With r2SCAN, we obtain for SiO₂ (F4̄3m, No. 216) an E_form of -2.89 eV/atom. Experimentally, SiO2 (low quartz (α), P3121) has a formation enthalpy of -910.7 kJ/mol (298 K).
With the study of adsorption in HSE06+D4 (starting from r²SCAN+rVV10's structures), we obtain for YCuOSe(0 0 1) (P4/nmm, No. 129) a HSE06-D4 adsorption energy of CO of -0.66 eV.
Calculations on a 2D sheet of SnSSe (P3m1, No. 156) (1 layer) with PET-OMAD-S+D3(BJ) (machine-learned potential) yield a cleavage energy Ecl of 0.54 J m⁻².
With LDA, we obtain for RuCu (P-6m2) a volume per atom of 12.3 A^3/atom.
Calculations on chalcopyrite ZnSnP2 (I-42d) with r2SCAN (remark: without LO-TO splitting) yield a highest optical phonon frequency at Γ of 356 cm^-1.
With r2SCAN, we obtain for Zn₂SbN₃ (Imm2, No. 44) a density of 6.31 g/cm³, an energy relative to competing phases of 82 meV per atom and a cohesive energy of the solid of 3.25 eV/atom.
With r²SCAN+rVV10, we obtain for Cd₂SeBr₂ (R3̄m, No. 166) a calculated Kane parameter Ep for the transition across the lowest direct bandgap of 3.14 eV and a calculated absorption onset relative to the band gap of 0.36 eV.
Calculations on HfNCl (R3̄m, No. 166) with HSE06 yield a calculated smallest direct band-gap energy Eg,dir of 3.64 eV. Measurements on it find a smallest direct gap of 4.0 eV (powder, optical spectroscopy).
Calculations on PbBrCl (Cmmm, No. 65) (1 + 1 superlattice) with PBE yield a density of 4.822 g/cm³, a ⟨dNN⟩ of 2.971 angstrom, a cell parameter a of 9.587 angstrom, a lattice constant b of 10.22 angstrom, a length of lattice vector c of 4.533 angstrom and an average distance d_avg from Br to the 3 nearest atoms of 3.058 angstrom.
Calculations on LuRuB4 (P-62m) with PBE yield a density of 8.66 g/cm³, an energy relative to competing phases of 239 meV per atom, a cohesive energy of the solid of 6.38 eV/atom and a N(EF) of 0.40 per eV per atom.
With r²SCAN+rVV10, we obtain for KBiF₆ (Ia3̄, No. 206) a total magnetic moment per atom of 0.00 μB per atom.
With r2SCAN, we obtain for Sn₂GeSi (P4̄m2, No. 115) (+3.6% biaxial strain in the (001) plane, other dimensions held) a strain-induced change in total energy of 26.79 meV per atom and a mean in-plane stress (negative in compression) of 4.081 GPa.
Calculations on TlBiO2 (Pm) with HSE06 with spin-orbit coupling yield a Rashba parameter at the conduction band minimum (HSE06) of 0.91 eV Å, a uniaxial spin fraction at the CB edge (HSE06) of 78 %, an overall single-axis fraction of the CBM spin texture (HSE06) of 70 %, a valence-band-edge valley splitting calculated with HSE06 of 0.000 meV and a HSE06+SOC band gap indirectness (E_dir − Eg) of 0.60 eV.
With PBE, we obtain for Co substituting for Si (site 2 of 8) in GeSi2 (P1) (1 in 16) a cell parameter a of 3.937 angstrom, a lattice constant b of 6.421 angstrom, a length of lattice vector c of 10.26 angstrom, an avg. dopant–NN distance (4 neighbors) of 2.252 angstrom and a change in average atomic volume of -1.436 %.
Calculations on rock-salt TiN (Fm-3m) (+1.6% uniaxial strain along [111]) with PET-OMAD-S (machine-learned potential) yield a lowest optical phonon frequency at Γ (imaginary shown as negative) of 522.2 cm^-1.
Calculations on RbPN2 (I-42d) with r2SCAN yield a calculated bandgap of 3.70 eV.
Calculations on BaTiO₃ (I4cm, No. 108) with r2SCAN yield a high-frequency dielectric constant of 5.37, a min. optical phonon freq. (Γ point) of 100 cm^-1, a highest phonon frequency at Γ with the non-analytical term correction of 759 cm^-1 and a mean polar phonon frequency of 131 cm^-1. Experimentally, BaTiO3 (P4mm) has an electronic permittivity of 5.4.
Calculations on Na₅MgSiAs (P6̄m2, No. 187) with PBE yield an E_form of -0.22 eV/atom.
Calculations on Sc₂AlN₃ (I4/mmm, No. 139) with optB88-vdW yield an average electron effective mass of 0.22 m_0.
Calculations on Cu₂Al₃ (P3̄m1, No. 164) (+2% biaxial strain in the (0001) plane, other dimensions held) with EAM (force field) yield a strain-induced change in total energy of 18.63 meV per atom and a mean in-plane stress (negative in compression) of 10.24 GPa.
With a learned potential, harmonic, on a structure that the potential relaxed and DFT didn't, we obtain for SnIr2Se3 (Pm) (element: Sn) a MLIP-predicted lowest ω_opt(Γ) (< 0 if imaginary) of 93 cm^-1, a ML-potential frequency of the top Gamma-point phonon excluding the LO shift of 276 cm^-1, a phonon ω_min over cell-doubling q (ML potential, < 0 if imaginary) of 57 cm^-1, a wavenumber of the largest imaginary mode from a machine-learned force field (written as negative, 0 if absent) of 0 cm^-1, a highest phonon wavenumber calculated with a machine-learning force field of 276 cm^-1 and a MLIP-predicted mean phonon wavenumber of 173 cm^-1.
Calculations on YAcSeS₂ (Cmc2₁, No. 36) with HSE06 yield a calculated bandgap of 1.66 eV.
Calculations on CsRb₃I₄ (Pm3̄m, No. 221) with PET-OMAD-S (machine-learned potential) yield a volume per atom of 50.5 A^3/atom.
With r2SCAN, we obtain for BaRh₂(101̄0) (P6₃/mmc, No. 194) a vacuum work function of 2.15 eV.